First-principles data

Task: estimate the revPBE result for blythite (Mn<sub>5</sub>Si<sub>3</sub>O<sub>12</sub>).
Answer: Mn spin moment 4.34 μB

Q: What does SCAN give for holmium manganite (HoMnO<sub>3</sub>) in P6<sub>3</sub>cm, hexagonal (remark: 4f moments left out)?
A: The Mn spin moment is 3.13 μB.
Measurements on it find an ordered moment of 3.1 μB (for Mn, 2 K, neutron powder diffraction).

Q: What does optB88-vdW give for Ru<sub>2</sub>MnGe in Fm-3m, cubic?
A: The Mn spin moment is 3.02 μB.
Experiment gives it an ordered moment of 3.8 μB (for Mn, neutron diffraction).